Benchmark for CaCu5-type LaNi5

### C33
| source | value | notes |
|---|---|---|
| optB88-vdW | 259 GPa | calculated |
| vdW-DF2 | 205 GPa | calculated |
| BEEF-vdW | 239 GPa | calculated |
| rVV10 | 255 GPa | calculated |
| r2SCAN meta-GGA | 280 GPa | calculated |
| r2SCAN+D3 | 293 GPa | calculated |
| HSE06+D3 | 249 GPa | calculated |
| r2SCAN+rVV10 | 292 GPa | calculated |
| RPBE | 238 GPa | calculated |
| r2SCAN+D4 | 288 GPa | calculated |
| PBE+D3 | 286 GPa | calculated |
| BLYP | 219 GPa | calculated |
| revPBE | 244 GPa | calculated |
| DFT (PBE) | 260 GPa | calculated |
| lab | 230 GPa | hexagonal |

### Shear modulus
| source | value | notes |
|---|---|---|
| DFT (PBE) | 58.6 GPa | calculated |
| B3LYP | 46 GPa | calculated |
| optB88-vdW | 57 GPa | calculated |
| r2SCAN+rVV10 | 65.1 GPa | calculated |
| RPBE | 54.8 GPa | calculated |
| r2SCAN+D4 | 64.2 GPa | calculated |
| r2SCAN+D3 | 65.8 GPa | calculated |
| vdW-DF2 | 43.5 GPa | calculated |
| r2SCAN meta-GGA | 62.2 GPa | calculated |
| rev-vdW-DF2 | 60.7 GPa | calculated |
| optB86b-vdW | 61.9 GPa | calculated |
| rVV10 | 57.3 GPa | calculated |
| revPBE | 55.9 GPa | calculated |
| vdW-DF3-opt2 | 60.8 GPa | calculated |
| lab | 55.5 GPa | single crystal |
| lab | 59.2 GPa | ultrasound |
| lab | 62.34 GPa | polycrystal, 0 K, resonant ultrasound |

### Bulk modulus
| source | value | notes |
|---|---|---|
| RPBE | 123 GPa | calculated |
| r2SCAN meta-GGA | 147 GPa | calculated |
| HSE06 hybrid DFT | 111 GPa | calculated |
| revPBE+D3 | 150 GPa | calculated |
| rev-vdW-DF2 | 144 GPa | calculated |
| BEEF-vdW | 125 GPa | calculated |
| HSEsol | 142 GPa | calculated |
| r2SCAN+D3 | 153 GPa | calculated |
| vdW-DF3-opt2 | 146 GPa | calculated |
| HSE06+D3 | 144 GPa | calculated |
| optB88-vdW | 140 GPa | calculated |
| vdW-DF2 | 112 GPa | calculated |
| rVV10 | 136 GPa | calculated |
| DFT (PBE) | 136 GPa | calculated |
| lab | 126.8 GPa | single crystal |

### C11
| source | value | notes |
|---|---|---|
| BEEF-vdW | 189 GPa | calculated |
| DFT (PBE) | 202 GPa | calculated |
| r2SCAN+D3 | 226 GPa | calculated |
| r2SCAN meta-GGA | 215 GPa | calculated |
| r2SCAN+D4 | 221 GPa | calculated |
| B3LYP | 182 GPa | calculated |
| optB88-vdW | 205 GPa | calculated |
| HSE06+D3 | 234 GPa | calculated |
| optB86b-vdW | 216 GPa | calculated |
| HSEsol | 223 GPa | calculated |
| RPBE | 185 GPa | calculated |
| revPBE+D3 | 230 GPa | calculated |
| revPBE | 189 GPa | calculated |
| BLYP | 170 GPa | calculated |
| lab | 190 GPa | hexagonal |

### Poisson's ratio
| source | value | notes |
|---|---|---|
| RPBE | 0.306 | calculated |
| vdW-DF3-opt2 | 0.317 | calculated |
| optB88-vdW | 0.32 | calculated |
| DFT (PBE) | 0.311 | calculated |
| r2SCAN+rVV10 | 0.313 | calculated |
| HSE06+D3 | 0.311 | calculated |
| vdW-DF2 | 0.328 | calculated |
| optB86b-vdW | 0.314 | calculated |
| r2SCAN+D3 | 0.312 | calculated |
| revPBE | 0.307 | calculated |
| B3LYP | 0.325 | calculated |
| r2SCAN meta-GGA | 0.314 | calculated |
| revPBE+D3 | 0.298 | calculated |
| BEEF-vdW | 0.306 | calculated |
| lab | 0.31 | ultrasound |